Simulation summary

Task: estimate the r2SCAN result for Na$_4$B$_2$O$_5$ (space group C2/c, #15) (remark: without LO-TO splitting).
Answer: highest-frequency Γ mode without LO–TO splitting 1387 cm⁻¹

Task: estimate the PET-OMat-S (machine-learned potential) result for Ti$_4$CN$_3$ (space group P$\bar{3}$m1, #164) (remark: without LO-TO splitting).
Answer: highest-frequency Γ mode without LO–TO splitting 724 cm⁻¹

Task: estimate the PBEsol result for Au$_2$InSb (space group Pm, #6) (+1.5% uniaxial strain along [010]) (remark: without LO-TO splitting).
Answer: highest-frequency Γ mode without LO–TO splitting 141 cm⁻¹

Task: estimate the HSE06 result for Ga$_3$Al$_9$N$_2$ (space group P$\bar{3}$m1, #164) (remark: without LO-TO splitting).
Answer: highest-frequency Γ mode without LO–TO splitting 812 cm⁻¹

Task: estimate the r2SCANh result for AgCdAlTe3 (space group Cc) (remark: without LO-TO splitting).
Answer: highest-frequency Γ mode without LO–TO splitting 334 cm⁻¹

Task: estimate the PET-MAD-S 1.6 (machine-learned potential) result for MoTiNb$_2$ (space group C2/m, #12) (remark: without LO-TO splitting).
Answer: highest-frequency Γ mode without LO–TO splitting 215 cm⁻¹

Task: estimate the PBEsol result for α-PbO2-type titania (+3.6% shear strain between [001] and [100]) (remark: without LO-TO splitting).
Answer: highest-frequency Γ mode without LO–TO splitting 806 cm⁻¹
Measurements on unstrained TiO2 (rutile, P42/mnm) find a highest zone-centre phonon of 826 cm⁻¹ (Raman-active B2g mode).

Task: estimate the HSE06 result for RhRbTe$_2$ (space group R$\bar{3}$m, #166) (on the lattice of KRhTe2) (remark: without LO-TO splitting).
Answer: highest-frequency Γ mode without LO–TO splitting 213 cm⁻¹

Q: What does r2SCAN give for Rb$_2$SiH$_6$ (space group Fm$\bar{3}$m, #225) (on the lattice of Cs2SiH6) (remark: without LO-TO splitting)?
A: The highest-frequency Γ mode without LO–TO splitting is 1770 cm⁻¹.
In experiments on unstrained Rb2SiH6 (Fm-3m), the highest zone-centre phonon is 1742 cm⁻¹ (powder, Raman).

Q: What does r2SCAN give for Al$_3$Ir$_2$Mn (space group P4/mmm, #123) (remark: doubtful; without LO-TO splitting)?
A: The highest-frequency Γ mode without LO–TO splitting is 425 cm⁻¹.

Task: estimate the PBEsol result for Ca3Zn2Ga (space group P4/mmm) (remark: without LO-TO splitting).
Answer: highest-frequency Γ mode without LO–TO splitting 178 cm⁻¹

Q: What does HSEsol give for Nb$_4$Hf (space group C2/m, #12) (remark: without LO-TO splitting)?
A: The highest-frequency Γ mode without LO–TO splitting is 185 cm⁻¹.

Q: What does r2SCAN give for Bi$_3$Sn$_2$Zn$_2$As (space group C2, #5) (remark: without LO-TO splitting)?
A: The highest-frequency Γ mode without LO–TO splitting is 224 cm⁻¹.

Task: estimate the vdW-DF result for Au3VTe4 (space group P-43m) (remark: without LO-TO splitting).
Answer: highest-frequency Γ mode without LO–TO splitting 220 cm⁻¹

Q: What does r2SCAN give for CoPt3 (space group I4/mmm) (remark: without LO-TO splitting)?
A: The highest-frequency Γ mode without LO–TO splitting is 195 cm⁻¹.

Q: What does r2SCAN give for monoclinic Pb(N3)Cl (space group P21/m, No. 11) (remark: without LO-TO splitting)?
A: The highest-frequency Γ mode without LO–TO splitting is 2096 cm⁻¹.

Q: What does PBEsol give for BaY2S3 (space group P-3m1) (remark: without LO-TO splitting)?
A: The highest-frequency Γ mode without LO–TO splitting is 291 cm⁻¹.

Q: What does HSE06 give for Rb$_3$KCl$_4$F$_4$ (space group Amm2, #38) (+1.8% shear strain between [001] and [100]) (remark: without LO-TO splitting)?
A: The highest-frequency Γ mode without LO–TO splitting is 484 cm⁻¹.

Task: estimate the HSE06 result for Zn$_3$Mg$_2$S$_4$Te (space group R3m, #160) (-1.5% biaxial strain in the (0001) plane) (remark: without LO-TO splitting).
Answer: highest-frequency Γ mode without LO–TO splitting 406 cm⁻¹

Task: estimate the PET-OMat-S (machine-learned potential) result for Zn$_5$S$_3$Te$_2$ (space group C2, #5) (-3% uniaxial strain along [010]) (remark: without LO-TO splitting).
Answer: highest-frequency Γ mode without LO–TO splitting 293 cm⁻¹

Task: estimate the SevenNet-l3i5 (machine-learned potential) result for WGe (space group P213) (-4.5% uniaxial strain along [111]) (remark: without LO-TO splitting).
Answer: highest-frequency Γ mode without LO–TO splitting 251 cm⁻¹

Task: estimate the rVV10 result for ZrHf$_3$Se$_8$ (space group P$\bar{3}$m1, #164) (remark: without LO-TO splitting).
Answer: highest-frequency Γ mode without LO–TO splitting 248 cm⁻¹

Q: What does r2SCAN give for SiCN$_2$ (space group Pmn2$_1$, #31) (+3% biaxial strain in the (001) plane) (remark: without LO-TO splitting)?
A: The highest-frequency Γ mode without LO–TO splitting is 1152 cm⁻¹.

Task: estimate the r2SCAN result for SnGe3O8 (space group Immm) (remark: without LO-TO splitting).
Answer: highest-frequency Γ mode without LO–TO splitting 855 cm⁻¹